Computed values

Co$_{3}$ScGe$_{2}$ in P6$_{3}$/mmc, no. 194, no spin
functional: r²SCAN
density: 7.81 g/cm³
cohesive energy: 4.64 eV/atom
states at Fermi level: 0.473 per eV per atom

half-Heusler CoZrSb
functional: GGA-PBEsol
isotropic shear modulus: 85.5 GPa
isotropic Young's modulus: 216 GPa
isotropic Poisson's ratio: 0.261
elastic constant C11: 294 GPa
elastic constant C12: 77.9 GPa
elastic constant C13: 77.9 GPa
expt.: Young's modulus 207 GPa (sound velocities)

BeZn$_{2}$Se$_{3}$ in Cmc2$_{1}$, no. 36
functional: r²SCAN
shear modulus: 36 GPa
Young's modulus: 93 GPa

SrCd2Sb2 in P-3m1, (10-12) surface, ending in Sb over Cd, from the bulk band edges
functional: HSE
surface electron affinity: 3.8 eV

Sr$_{2}$Sc$_{2}$B$_{4}$O$_{11}$ in P$\bar{1}$, no. 2, oxygen vacancy, site 2i at 0.04 0.24 0.56
functional: r2SCAN with HSE06 band edges
unpaired electrons (charge +2): 0.00
unpaired electrons (charge 0): 0.00
unpaired electrons (charge -1): 1
unpaired electrons (charge -2): 0.00

Li5La5Si4N12 in P-4b2, Si vacancy
functional: r2SCAN with HSE06 band edges
transition level above valence band (+2/+1): 1.66 eV
transition level below conduction band (+2/+1): 1.88 eV
transition level above valence band (-1/-2): 2.18 eV
transition level below conduction band (-1/-2): 1.36 eV
transition level above valence band (-2/-4): 2.20 eV
transition level below conduction band (-2/-4): 1.34 eV

Sn$_{2}$Cd$_{2}$Se$_{3}$Te in Amm2, no. 38
functional: HSE
calculated band gap: 0.0 eV

AlSrB$_{3}$O$_{7}$ in Cmme, no. 67, at 600 K
functional: r²SCAN
median free path (heat carriers): 7.9 nm
median speed (heat carriers): 4.2 km/s
median lifetime (heat carriers): 2.9 ps

InTaO4 in Cmmm
functional: r²SCAN
shear modulus: 86.3 GPa
Young's modulus: 226 GPa
Poisson ratio: 0.31
density: 8.06 g/cm³
hydrostatic bulk modulus: 188 GPa
universal anisotropy index: 2.7
expt.: InTaO4 (wolframite, P2/c): bulk modulus 179 GPa

BiAg$_{2}$S$_{3}$ in P$\bar{1}$, no. 2
functional: r²SCAN
states at the Fermi level: 0.41 per eV per atom

RbCeZnS₃ in Cmcm, orthorhombic
functional: r2SCAN+rVV10
electron mass (along a): 6.4 m_e
electron mass (along c): 20 m_e

SnZnCd in P6$_{3}$mc, no. 186
functional: GGA-PBEsol
density of states within about 0.2 eV of the Fermi level: 0.385 states/eV per atom
Drude plasma energy (mean over directions): 7.081 eV
Drude plasma energy (in the basal plane): 7.233 eV
Drude plasma energy (along c): 6.767 eV
resistivity times mean free path, ρλ (mean over directions): 10.51 10⁻¹⁶ Ω m²
resistivity times mean free path, ρλ (in the basal plane): 10.30 10⁻¹⁶ Ω m²

Hg3H2As2O8 in C2/c
functional: r2SCAN+rVV10
field gradient Vzz (H): 1.94 ×10²¹ V/m²
field gradient's asymmetry (H): 0.19
quadrupole coupling size (H): 0.134 MHz
highest NQR line (H): 0.107 MHz
field gradient Vzz (As): 5.45 ×10²¹ V/m²
field gradient's asymmetry (As): 0.81

MnGeSi$_{2}$N$_{5}$ in Cm, no. 8
functional: r²SCAN
volume: 10 Å³ per atom

AlSBr in P3m1, no. 156
functional: r2SCAN+D3(BJ)
formation energy: -1.4 eV per atom

Mo$_{3}$Ga (100) (Pm$\bar{3}$n) on top of Sb$_{2}$S$_{3}$ (100) (Pnma)
functional: r2SCAN+rVV10
remark: this method failed a lab check: work of separation
work of separation: 2.47 J/m²